First-principles data

crystal	space group	system	method	remark	result	observed
MnTiMoO6	P42nm	-	r²SCAN + spin-orbit coupling	-	magnetic anisotropy constant K 0.62 MJ/m³; anisotropy energy E_ani 0.19 meV per magnetic atom; anisotropy field 2.6 T; magnetic hardness parameter κ 1.45; BH_max limit 74 kJ/m³; spin magnetisation 0.61 T	-
L12 PtNi3	Pm-3m	spins alternating (111) planes	HSEsol	doubtful: it includes the strain energy of another functional's geometry	relative energy E_rel (FM-initialized state taken as zero) 100.3 meV per Ni atom	-
Mg2Pt3Al	Cmmm	-	DFT-r2SCAN	-	first-neighbor distance r(Pt–Al) 2.62 Å; first-neighbor distance r(Mg–Pt) 2.65 Å	-
Ba2HfO4	I4/mmm	O vacancy, site 4e at 0 0 0.16	DFT-HSE06	further charges may be stable	transition level ε(+1/+2) measured from the VBM 2.82 eV; transition level ε(+1/+2) measured down from the CBM 2.04 eV; transition level ε(0/+1) measured from the VBM 4.06 eV; transition level ε(0/+1) measured down from the CBM 0.79 eV	-
ZnBeSe2	P-4m2	-	DFT-r2SCAN	-	high-frequency relative permittivity 5.97; phonon contribution to the static permittivity 2.65; refraction index 2.44; linear birefringence 0.023; below-gap reflectance 0.176; electronic part of the polarisability (αel) 11.8 Å³ per formula unit	-
CaGeSi	P2/m	-	DFT-r2SCAN	-	⟨V_Bader⟩(Ca) 14.8 Å3; ⟨V_Bader⟩(Ge) 28.1 Å3; ⟨V_Bader⟩(Si) 26.5 Å3	-
YRh6Ge4	P-6m2	-	DFT-r2SCAN	-	mean ε2 over 800–2500 nm (interband only, no Drude term) 36	-
B2 ScIr	-	-	vdW-DF3-opt2	-	formation energy from the elements -1.06 eV per atom	formation enthalpy = -180 kJ/mol, or -0.93 eV per atom (by direct synthesis calorimetry)
Ca3Co2O7	Cc	-	r²SCAN+U shifted to the HSE06 gap	-	c-axis refractive index at 589 nm 2.69; principal refractive index at 589 nm approximately along b* 3.19; principal refractive index at 589 nm (axis close to the bc-plane normal) 3.46	-
Al53SbN54	R3	-	DFT-r2SCAN	-	D_calc 3.37 g/cm³; energy above the convex hull of competing phases 39 meV atom⁻¹; crystal binding energy relative to isolated atoms 5.74 eV per atom	-
antifluorite Na2Se	Fm-3m	Na vacancy	r²SCAN+rVV10 with HSE06 band edges	further charges may be stable	unpaired-electron count n_unp at a net charge of 0 1; unpaired-electron count n_unp at a net charge of -1 0.00	-
Hf2ZrP	Cmcm	-	DFT-r2SCAN	-	average partial charge on hafnium by Bader partitioning 0.53 e; average partial charge on zirconium by Bader partitioning 0.94 e; average partial charge on phosphorus by Bader partitioning -2.01 e	-